Simulation summary

compound & space group & case & experiment & method & remark & result \\
\hline
Ba1 La1 N1 O1 & No. 29 & - & - & DFT (r2SCAN) & - & stiffness matrix element C44 31.6 GPa; stiffness matrix element C55 35.0 GPa; stiffness matrix element C66 7.7 GPa \\
I2 Li5 N1 & No. 71 & - & - & PET-OMAD-S+D3(BJ) (machine-learned potential) & - & Voigt–Reuss–Hill shear modulus 9.94 GPa; Young's modulus (Voigt–Reuss–Hill average) 26.76 GPa; VRH Poisson's ratio 0.346; polycrystalline longitudinal sound velocity 3.514 km/s; aggregate shear-wave velocity VS 1.706 km/s; ΘD (elastic) 216.3 K \\
Rh1 Si3 Y2 & No. 69 & - & - & DFT (r2SCAN) & - & Drude plasma frequency 2.20 eV; vF,rms 4.05 ×10⁵ m/s; electrical resistivity times electron MFP 43.5 ×10⁻¹⁶ Ω m²; min. plasma freq. 2.01 eV; ωp,max 2.53 eV; ρ0λ along the best axis 33.0 ×10⁻¹⁶ Ω m² \\
X2 phase YSO & - & holes in the valence band & - & r2SCAN + SOC & - & thermoelectric power at 900 K and a carrier density of 1e+18 cm⁻³ 788 μV K⁻¹; thermoelectric power at 900 K and a carrier density of 1e+19 cm⁻³ 590 μV K⁻¹; thermoelectric power at 900 K and a carrier density of 1e+20 cm⁻³ 391 μV K⁻¹; thermoelectric power at 900 K and a carrier density of 1e+21 cm⁻³ 192 μV K⁻¹ \\
Ir1 Mg1 & No. 12 & - & - & DFT (r2SCAN) & - & stiffness matrix element C44 71.4 GPa; stiffness matrix element C55 70.4 GPa; stiffness matrix element C66 57.7 GPa; stiffness matrix element C15 0.6 GPa; stiffness matrix element C25 -10.5 GPa; stiffness matrix element C35 -4.5 GPa \\
Cu3 La1 O7 Sr2 & No. 47 & - & - & DFT (r2SCAN) & - & stiffness matrix element C44 57.3 GPa; stiffness matrix element C55 26.6 GPa; stiffness matrix element C66 75.9 GPa \\
Hg1 I6 Ti2 & No. 12 & - & - & r2SCAN+U+rVV10 & - & formation energy relative to the convex hull 84 meV/atom; ρ 4.64 g/cm^3; spin-orbit-corrected formation energy per atom -0.724 eV per atom \\
zinc(II) selenide & No. 186 & - & ZnSe (F-43m): volume = 22.76 Å³/atom (diffraction) & r2SCAN+rVV10 & - & cell volume per atom 22 A^3/atom \\
Cu2MnAlSe4 & I-42m & - & - & DFT (r2SCAN) & - & stiffness matrix element C11 80.6 GPa; stiffness matrix element C12 62.1 GPa; stiffness matrix element C13 56.0 GPa; stiffness matrix element C33 81.8 GPa; stiffness matrix element C44 26.2 GPa; stiffness matrix element C66 26.8 GPa \\
C₂₀H₁₈N₄O₄ & No. 2 & - & - & r2SCAN+rVV10 & - & calculated energy gap 2.8 eV \\
Mn2FeMoO6 & P1 & - & - & r2SCAN+U & - & formation energy relative to the convex hull 68 meV/atom; ρ 5.38 g/cm^3 \\
lutetium pyrogermanate & No. 92 & - & - & DFT (r2SCAN) & - & wavenumber of the most intense infrared band 683 cm^-1; intensity of the strongest IR band 1645 km/mol; combined IR intensity of all vibrational modes 7415 km/mol; maximum polar-mode LO frequency ωLO 912 cm^-1 \\
K1 Np3 O12 Rb4 & No. 229 & - & - & DFT (r2SCAN) & - & cell volume per atom 17 A^3/atom \\
Ba1 O6 Rh2 & No. 162 & - & - & DFT (LDA) & without LO-TO splitting & ω_max(Γ) 670 cm^-1 \\
Li2 Pd1 Y3 & No. 123 & - & - & DFT-PBEsol & - & cell volume per atom 23 A^3/atom \\
Bi1 In3 Mg12 & No. 123 & - & - & DFT (r2SCAN) & doubtful & density of states N(E) averaged over approximately EF ± 0.4 eV 0.350 states/eV per atom \\
magnesia & - & diffusion of interstitial Pt, q = +2 & - & DFT (r2SCAN) & - & barrier to long-range migration in three dimensions 0.80 eV \\
Ga1 Rh1 Zn2 & No. 194 & (0001) facet, thickness t = 4.0 Å & - & TM & doubtful: it includes the strain energy of another functional's geometry & surface formation energy 1.5 J m⁻² \\
cesium auride & No. 221 & pressure: 4 GPa & - & DFT-PBEsol & - & harmonic mean of the directional hole effective masses 0.061 mₑ \\
Bi1 Ga1 Se5 Sr2 & No. 36 & T = 300 K & - & r2SCAN+rVV10 & - & frequency ω at which the normalized cumulative κL reaches 50% 33 cm^-1; frequency ω at which the normalized cumulative κL reaches 90% 109 cm^-1 \\
Si4 W3 & No. 139 & - & - & DFT (r2SCAN) & metallic, and in good metals electrons carry most of the heat & κe (Wiedemann–Franz, 300 K) 37 W/m·K; Pugh ratio (K/G) 1.29; longitudinal speed of sound 6.63 km/s; vt 4.10 km/s; vm 4.52 km/s; Debye temperature 562 K; amorphous limit of the lattice thermal conductivity 1.4 W/m·K \\
Hf1 Mo1 N4 Rb2 & No. 82 & - & - & DFT (r2SCAN) & - & nearest-neighbour Mo–N distance 1.85 Å; nearest-neighbour Hf–N distance 2.03 Å; nearest-neighbour Rb–N distance 3.04 Å \\
half-Heusler ZrCoBi & - & (100) facet, terminated by a half layer of Co, with ZrBi beneath & - & DFT (r2SCAN) & - & offset of occupied surface levels above the VB edge 0.70 eV; E_CBM − ESS (lowest unoccupied surface state) 0.33 eV; directionally averaged tensile surface stress 0.4 N/m \\
HfRhPdIn & F-43m & - & - & DFT (r2SCAN) & - & ε″ (interband, 3 eV) 15; ε″ (interband, 5 eV) 12 \\